Computed values

Calculations on Zr10GaSb6 (P-31m) with r2SCAN yield a cell volume per atom of 21.8 Å3/atom.

With WC, we obtain for Nb5V2 (R-3m) a DOS within ~0.2 eV of E_F of 1.534 states/eV per atom.

Calculations on YAu3Zn9 (C2/m) with r2SCAN yield an imaginary dielectric function ε_2 (interband only) at 3 eV of 13 and an imaginary dielectric function ε_2 (interband only) at 5 eV of 5.6.

With r2SCAN+U+rVV10, we obtain for alpha-CrF4 an energy separation to the next valence band of the same spin of 0.00 eV.

Calculations on Bi6MgO7(PO4)2 (C2) with r2SCAN yield a C46 of 7.8 GPa.

With r2SCAN+rVV10 with HSE06 band edges, we obtain for Fe on Mg's site in AgMg2InSe4 (I-42m) an ε(1+/0) − E_v of 0.93 eV and an E_c − ε(1+/0) of 1.29 eV.

With r2SCAN, we obtain for Y8NiSn2 (C2/m) a width of the energy range where the principal components of Re ε differ in sign of 0.00 eV and a mean imaginary part of the interband dielectric function from 800 to 2500 nm of 34.

Calculations on CaRuZn (Imma) with r2SCAN yield a C11 of 211 GPa, a C12 of 59.4 GPa, a C13 of 78.2 GPa, a C22 of 129 GPa, a C23 of 80.8 GPa and a C33 of 145 GPa.

Calculations on Nd3Si2O8Cl (C2/c) (at 300 K) with r2SCAN yield a cubic anharmonic force as a percentage of the harmonic force at classical thermal displacements of 14, a four-phonon scattering as a percentage of all scattering of heat-carrying phonons of 13 and a percentage contribution of tunneling to thermal conductivity of 23.

Calculations on Sr3Sb4S9 (Pna21) with r2SCAN+rVV10 yield an incompressibility of 37 GPa.

Calculations on Y3MgAl2 (P-3m1) with r2SCAN yield an incompressibility of 59 GPa.

With r2SCAN, we obtain for a disordered solid solution of CuTiCoS4 (Fd-3m) an E_mix of 13.7 meV per atom, a mixing enthalpy interaction parameter of 0.192 eV per shared site, a total spin moment per atom of 0.00 Bohr magnetons per atom, a D_calc of 4.31 g/cc and a departure of the cell volume from Vegard's law (positive if larger) of 0.8 %.

With r2SCAN, we obtain for Mg14SiBi (P-6m2) a plasma frequency of 4.82 eV, a v_F,rms of 7.20 ×10⁵ m/s, a ρ·λ of 16.2 ×10⁻¹⁶ Ω m², a lowest free-carrier plasma energy of 4.36 eV, a maximum plasma frequency of 5.62 eV and an electrical resistivity times electron mean free path (ρ·λ) for transport along the best axis of 12.6 ×10⁻¹⁶ Ω m².

As measured, BeGeN2 (Pmc21) has a band gap of 4.9 eV (powder, diffuse reflectance). With G0W0 with spin-orbit coupling, we obtain for BeGeN2 (Pna2_1) a theoretical electronic band gap of 5.53 eV.

With r2SCAN+U, we obtain for GaV2O4 (I4_1md) a maximal altermagnetic spin-splitting energy of 0.33 eV and a mean altermagnetic band splitting of 0.050 eV.

With r2SCAN+SOC, we obtain for electrons in rutile PtO2 (P42/mnm) (remark: The undoped crystal's own electrons and holes change the coefficient by 10 μV/K or more up to 10²¹ per cm³ at 300 K, up to 10²¹ at 600 K and up to 10²¹ at 900 K, and the second set's often at heavier doping and lower temperature too. Those values hang on the overlap, and on giving electrons and holes the same relaxation time. r2SCAN can close a real gap. HSE06 gives these bands a gap of 0.74 eV) a S (300 K, doping 1e+18 cm⁻³) of -30 μV K⁻¹, a S (300 K, doping 1e+19 cm⁻³) of -30 μV K⁻¹, a S (300 K, doping 1e+20 cm⁻³) of -30 μV K⁻¹ and a S (300 K, doping 1e+21 cm⁻³) of -31 μV K⁻¹.